HfTi2ZrN4 (P4mm) / MACE-MPA-0 (machine-learned potential) / lowest q = 0 optical phonon frequency ν_opt (minus sign if imaginary): 110.0 cm⁻¹
A15 IrTi3 (Pm-3n) / GGA-PBEsol / lowest q = 0 optical phonon frequency ν_opt (minus sign if imaginary): 114.0 cm⁻¹
AlCuHf2 (P4/mmm) / GGA-PBE / lowest q = 0 optical phonon frequency ν_opt (minus sign if imaginary): 78.98 cm⁻¹
Zn3La (Pm-3m) / r²SCAN / lowest q = 0 optical phonon frequency ν_opt (minus sign if imaginary): -52.29 cm⁻¹
2H-CuGaO2 (P63/mmc), +2% biaxial strain in the (0001) plane / r²SCAN / lowest q = 0 optical phonon frequency ν_opt (minus sign if imaginary): 52.32 cm⁻¹ / mean clamped-ion dielectric constant: 5.385 / mean long-wavelength refractive index: 2.321
AgPt (R-3m), cell parameters taken from PtCu / GGA-PBEsol / lowest q = 0 optical phonon frequency ν_opt (minus sign if imaginary): 133.0 cm⁻¹ / phonon-limited in-plane resistivity ρab at 300 K: 1.790 μΩ·cm / c-axis resistivity due to electron-phonon scattering at 300 K: 2.428 μΩ·cm / λep: 0.120 / electronic mean free path ℓ at 300 K: 54.48 nm
rock-salt HfN (Fm-3m), +0.8% uniaxial strain along [110] / PET-OMat-S (machine-learned potential) / lowest q = 0 optical phonon frequency ν_opt (minus sign if imaginary): 469.8 cm⁻¹
TaVB2 (P-6m2) / GGA-PBEsol / lowest q = 0 optical phonon frequency ν_opt (minus sign if imaginary): 214.9 cm⁻¹ / phonon-limited in-plane resistivity ρab at 300 K: 35.11 μΩ·cm / c-axis resistivity due to electron-phonon scattering at 300 K: 12.54 μΩ·cm / λep: 0.188 / electronic mean free path ℓ at 300 K: 22.77 nm
AlPt (R-3m) / MACE-MPA-0 (machine-learned potential) / lowest q = 0 optical phonon frequency ν_opt (minus sign if imaginary): 129.4 cm⁻¹
MgGeN2 (P3m1), +1.6% biaxial strain in the (0001) plane / GGA-PBEsol / lowest q = 0 optical phonon frequency ν_opt (minus sign if imaginary): 159.9 cm⁻¹
AlGaN2 (P4/mmm) / GGA-PBEsol / lowest q = 0 optical phonon frequency ν_opt (minus sign if imaginary): 223.4 cm⁻¹ / directionally averaged lattice thermal conductivity κL at 300 K: 25.12 W/mK / phonon thermal conductivity perpendicular to the c-axis at 300 K: 26.66 W/mK / c-axis lattice thermal conductivity at 300 K: 22.03 W/mK / average κL at 300 K (isotopically pure): 25.26 W/mK
Nb3Al5 (P4/mmm) / r²SCAN / lowest q = 0 optical phonon frequency ν_opt (minus sign if imaginary): 131.5 cm⁻¹
AlBNP (P3m1), -0.5% uniaxial strain parallel to [1-100] / GGA-PBEsol / lowest q = 0 optical phonon frequency ν_opt (minus sign if imaginary): 178.1 cm⁻¹
MoWBSi (P3m1) / PET-MAD-S 1.6 (machine-learned potential) / lowest q = 0 optical phonon frequency ν_opt (minus sign if imaginary): 183.3 cm⁻¹
Hg3S2Te (P3m1), cell parameters taken from Cd3S2Te / PET-OMAD-S (machine-learned potential) / lowest q = 0 optical phonon frequency ν_opt (minus sign if imaginary): 10.20 cm⁻¹
rock-salt TiN (Fm-3m), -3.6% uniaxial strain along [110], other dimensions held / GFN1-xTB (tight binding) / lowest q = 0 optical phonon frequency ν_opt (minus sign if imaginary): 284.5 cm⁻¹
Pd2InSb (P-6m2) / GGA-PBEsol / lowest q = 0 optical phonon frequency ν_opt (minus sign if imaginary): 112.7 cm⁻¹ / phonon-limited in-plane resistivity ρab at 300 K: 11.59 μΩ·cm / c-axis resistivity due to electron-phonon scattering at 300 K: 29.46 μΩ·cm / λep: 0.486 / electronic mean free path ℓ at 300 K: 7.608 nm
Al2CuPt (P2/m) / EAM (force field) (remark: doubtful: it relaxed to a cell whose proportions differ from the given one's by over 8%) / lowest q = 0 optical phonon frequency ν_opt (minus sign if imaginary): 97.08 cm⁻¹
TiMoN (P3m1) / GGA-PBEsol / lowest q = 0 optical phonon frequency ν_opt (minus sign if imaginary): 200.1 cm⁻¹ / phonon-limited in-plane resistivity ρab at 300 K: 16.88 μΩ·cm / c-axis resistivity due to electron-phonon scattering at 300 K: 14.30 μΩ·cm / λep: 0.366 / electronic mean free path ℓ at 300 K: 7.533 nm
Al3Rh (Pm-3m) / GGA-PBEsol / lowest q = 0 optical phonon frequency ν_opt (minus sign if imaginary): 140.3 cm⁻¹
α-MoB2 (P6/mmm) / GGA-PBEsol / lowest q = 0 optical phonon frequency ν_opt (minus sign if imaginary): 297.2 cm⁻¹
GaCuTi2 (P4/mmm) / PET-OMAD-S (machine-learned potential) / lowest q = 0 optical phonon frequency ν_opt (minus sign if imaginary): 124.4 cm⁻¹
MgAgAs-type SnAuSc, at p = 1 GPa / GGA-PBEsol / lowest q = 0 optical phonon frequency ν_opt (minus sign if imaginary): 155.9 cm⁻¹ / directionally averaged lattice thermal conductivity κL at 300 K: 11.96 W/mK / average κL at 300 K (isotopically pure): 12.09 W/mK; vs observed: SnAuSc (F-43m) at ambient pressure: thermal conductivity 11 W/(m K) (polycrystal, 295 K, less the electrons' part, flash diffusivity with Dulong-Petit heat capacity)
GeSi3 (P3m1), (0001) plane strained biaxially by +0.8% / GGA-PBEsol / lowest q = 0 optical phonon frequency ν_opt (minus sign if imaginary): 79.51 cm⁻¹ / directionally averaged lattice thermal conductivity κL at 300 K: 58.99 W/mK / phonon thermal conductivity perpendicular to the c-axis at 300 K: 68.84 W/mK / average κL at 300 K (isotopically pure): 66.10 W/mK; vs observed: Si0.75Ge0.25 (alloy, amorphous): thermal conductivity 0.76 W/(m K) (298 K, sputtered film, out-of-plane), thermal conductivity 0.76 W/(m K) (298 K, cross-plane, sputtered film)